The atomic electron affinity of the bismuth atom is 0.94 eV. In the gas phase, tin has an atomic electron affinity of 1.11 eV as a free atom. What is the atomic electron affinity of terbium? It is 0.13 eV. For potassium, the atomic electron affinity is 0.50 eV. Tables give the atomic electron affinity of cerium as 0.60 eV. Calcium has an atomic electron affinity of 0.025 eV. In the gas phase, rubidium has an atomic electron affinity of 0.49 eV as a free atom.